Q: What does PBEsol + SOC give for In3AuCa3Ge2 (space group P-62m)?
A: The unscreened plasma energy ħω_pl is 2.9 eV, the root mean square electron velocity on the Fermi surface is 0.62 ×10⁶ m/s, the N(E_F) for both spins is 0.19 per eV per atom, the electron-phonon interaction constant λ_el-ph is 0.17, the λ_tr is 0.17 and the phonon energy ħω where cumulative λ_tr(ω) reaches λ_tr/2 is 13 meV.

Q: What does r2SCAN+rVV10 give for HfMgSe3 (space group Cmc2_1)?
A: The average QTAIM atomic volume of Mg is 6.0 Å3, the average QTAIM atomic volume of Hf is 13.6 Å3 and the average QTAIM atomic volume of Se is 34.2 Å3.

Q: What does DFT (r2SCAN) give for YAgAu4Al2 (space group R-3m)?
A: The 3p orbital population per Al atom (occupied states) is 2.5 and the E_F-referenced center of mass of the occupied Al 3p partial DOS is -3.83 eV.

Q: What does BEEF-vdW give for Sr5Se3STe (space group Cm)?
A: The V/N is 33 Å3/atom.

Task: estimate the DFT (r2SCAN) result for Sn6Mn6Zr (space group P6/mmm).
Answer: Bader partial charge averaged over Zr sites 1.34 e, Bader partial charge averaged over Mn sites 0.29 e and Bader partial charge averaged over Sn sites -0.51 e

Q: What does r2SCAN+rVV10 give for an Au(001)/SnO2(101) stack (remark: this method failed a lab check: a work of adhesion's change between two substrates)?
A: The ideal work of separation is 1.22 J/m2, the work of adhesion W_ad (at most 2γ_metal) is 1.22 J/m2 and the wetting angle is 97 deg.

Task: estimate the DFT (r2SCAN) result for PtAg9 (space group Pmmm) (remark: doubtful: the k-mesh, or the interpolation on it, may be too coarse).
Answer: DOS within ~0.2 eV of E_F 0.294 states/eV per atom

Task: estimate the DFT (r2SCAN) result for RuNi2MgC (space group P4/mmm).
Answer: bulk elastic modulus 206 GPa

Task: estimate the DFT (r2SCAN) result for RhFeCaGe2 (space group I-4m2).
Answer: main component V_zz of the EFG tensor at Ca -1.42 ×10²¹ V/m², electric field gradient asymmetry η at the calcium nucleus 0.26, magnitude of C_Q(Ca) 1.40 MHz, highest pure quadrupole resonance frequency of calcium 0.298 MHz, main component V_zz of the EFG tensor at Fe -1.90 ×10²¹ V/m² and electric field gradient asymmetry η at the iron nucleus 0.37

Q: What does DFT (r2SCAN) give for Hf3O3N2 (space group Cm)?
A: The shear modulus G is 83.6 GPa, the E-modulus is 220 GPa, the ν is 0.32, the calculated density is 9.12 g cm⁻³, the bulk modulus under hydrostatic loading is 198 GPa and the elastic anisotropy (universal index) is 0.91.

Experimentally, Cr2B (I4/mcm) has a volume of 9.67 Å³/atom (diffraction).
Q: What does DFT (r2SCAN) give for tetragonal dichromium boride?
A: The V/N is 9 Å3/atom.

Q: What does DFT (r2SCAN) give for YPt6Cu (space group P4/mmm)?
A: The main component V_zz of the EFG tensor at Y is -1.50 ×10²¹ V/m², the electric field gradient asymmetry η at the yttrium nucleus is 0.00, the main component V_zz of the EFG tensor at Cu is 0.49 ×10²¹ V/m², the electric field gradient asymmetry η at the copper nucleus is 0.00, the magnitude of C_Q(Cu) is 2.58 MHz and the highest pure quadrupole resonance frequency of copper is 1.29 MHz.

Q: What does DFT (r2SCAN) give for Pt8La3Ca (space group R3m)?
A: The distance between nearest platinum atoms is 2.73 Å, the d_NN(La–Pt) is 3.16 Å and the d_NN(Ca–Pt) is 3.18 Å.

Task: estimate the BEEF-vdW result for SrPt4Sn (space group F-43m).
Answer: lowest optical-branch frequency at the BZ center (negative for an imaginary mode) 28.05 cm⁻¹

Q: What does DFT (r2SCAN) give for Ir3Sr3Si2 (space group Pnma)?
A: The main component V_zz of the EFG tensor at Si is 2.26 ×10²¹ V/m² and the electric field gradient asymmetry η at the silicon nucleus is 0.81.

Task: estimate the r2SCAN+rVV10 result for In4HgI2Cl2 (space group C2/m).
Answer: energy spacing of the two uppermost valence bands 1.27 eV

Task: estimate the DFT (r2SCAN) result for Ga5Ru4Ni (space group P4/mmm).
Answer: orbital-resolved DOS at E_F for Ni 3d (eV⁻¹ per Ni atom) 0.37, orbital-resolved DOS at E_F for Ru 4d (eV⁻¹ per Ru atom) 1.46, orbital-resolved DOS at E_F for Ga 4s (eV⁻¹ per Ga atom) 0.012 and orbital-resolved DOS at E_F for Ga 4p (eV⁻¹ per Ga atom) 0.13

Task: estimate the r2SCAN with HSE06 band edges result for In on Cd's site in stannite Cu2CdSnS4 (space group I-42m) (in the growth that favours it most).
Answer: formation energy ΔE_f with the Fermi level at the center of the bandgap 0.19 eV

Q: What does r2SCAN+rVV10 give for C24H22CuN4O8 (space group P-1)?
A: The 2p orbital population per C atom (occupied states) is 2.7, the barycentre of the filled part of the C 2p band referenced to the valence band edge E_v is -5.26 eV, the 2p orbital population per O atom (occupied states) is 4.7 and the barycentre of the filled part of the O 2p band referenced to the valence band edge E_v is -4.05 eV.

Q: What does DFT (r2SCAN) give for Li6AtBr5 (space group C2/m)?
A: The Bader partial charge averaged over Li sites is 0.91 e, the Bader partial charge averaged over At sites is -0.85 e and the Bader partial charge averaged over Br sites is -0.93 e.

Task: estimate the DFT (r2SCAN) result for SrB5O7F3 (space group Cmc2_1) (absolute temperature 600 K).
Answer: median phonon group velocity (heat-carrying modes, κ_max direction) 2.0 km/s

Task: estimate the DFT (r2SCAN) result for KPuO5C (space group P6_3/mmc).
Answer: maximum phonon frequency 1537 cm⁻¹, highest longitudinal-optic mode frequency at the Brillouin zone centre 1537 cm⁻¹, mean vibrational frequency 451 cm⁻¹, Debye temperature Θ_D based on the mean phonon frequency ⟨ω⟩ 864 K, maximum phonon gap 385 cm⁻¹ and energy of zero-point lattice vibrations 83.8 meV/atom

Q: What does PET-OMat-S (machine-learned potential) give for PdNiCa2O6 (space group R3)?
A: The C44 is 64.42 GPa, the polycrystalline Poisson's ratio ν (Hill average) is 0.290, the speed of sound (longitudinal, polycrystalline) is 6.052 km/s, the transverse acoustic velocity v_T in polycrystalline form is 3.290 km/s and the elastic-constant Debye temperature T_D is 473.8 K.

Q: What does r2SCAN+rVV10 give for Sn3BaSb2 (space group C2/m)?
A: The 5p orbital population per Ba atom (occupied states) is 6.0, the E_F-referenced center of mass of the occupied Ba 5p partial DOS is -14.26 eV, the 5s orbital population per Sn atom (occupied states) is 1.6, the E_F-referenced center of mass of the occupied Sn 5s partial DOS is -6.80 eV, the 5p orbital population per Sn atom (occupied states) is 2.4 and the E_F-referenced center of mass of the occupied Sn 5p partial DOS is -3.17 eV.

Task: estimate the r2SCAN+rVV10 result for cubic VH2(111) on a trigonal Ag2BaS2(0001) substrate.
Answer: minimum distance across the interface d_min 1.93 Å and interfacial dipole shift -0.24 eV

Task: estimate the hybrid DFT (HSE06) result for hafnium tetrafluoride (HfF4) (space group P4_2/m).
Answer: computed smallest valence-to-conduction band separation at the same k-point 8.28 eV, computed energy gap including spin-orbit interaction 8.27 eV and computed min. direct gap (incl. SOC) 8.27 eV

Q: What does DFT (r2SCAN) give for F on O's site next to a vacancy of O in monoclinic ZrO2 (space group P21/c)?
A: The (+3/+2) CTL above the VBM is 2.76 eV, the (+2/+1) CTL above the VBM is 3.12 eV, the (+1/0) CTL above the VBM is 3.88 eV and the acceptor ionization energy (0/−1) is 4.21 eV.

Q: What does r2SCAN with HSE06 band edges give for a S monovacancy in Y3ONS2 (space group C2/m) (Wyckoff 4i, x = 0.22, y = 0, z = 0.15, growth conditions giving the defect its lowest formation energy) (remark: further charges may be stable)?
A: The formation energy in the +2 charge state with the Fermi level at the valence band maximum is -2.35 eV and the formation energy in the 0 charge state with the Fermi level at the valence band maximum is 1.67 eV.

Q: What does DFT (r2SCAN) give for PtCa6Ba2 (space group Fm-3m)?
A: The unscreened Drude plasma frequency ħω_p is 2.34 eV, the energy of the lowest plasmon mode is 4.33 eV, the width Δ(ħω) of the transparency band above the plasmon is 0.00 eV, the LSPR quality factor −ε′/ε″ (λ = 633 nm) is 0.60, the opaque-surface solar absorptance α_sol is 39 % and the visible light transmittance of a 10 nm film is 49 %.

Task: estimate the DFT (r2SCAN) result for GeSi2O6 (space group P2_12_12_1).
Answer: optical permittivity ε_opt 2.38, min. optical phonon freq. (Γ point) 53 cm⁻¹ and top of the phonon spectrum at Γ with the LO–TO correction applied 1228 cm⁻¹

Task: estimate the DFT (r2SCAN) result for Pd14MnTe (space group Amm2).
Answer: N(E_F) with SOC 1.15 per eV per atom

Q: What does hybrid DFT (HSE06) give for V6MgO5F19 (space group P1)?
A: The computed energy band gap is 2.7 eV.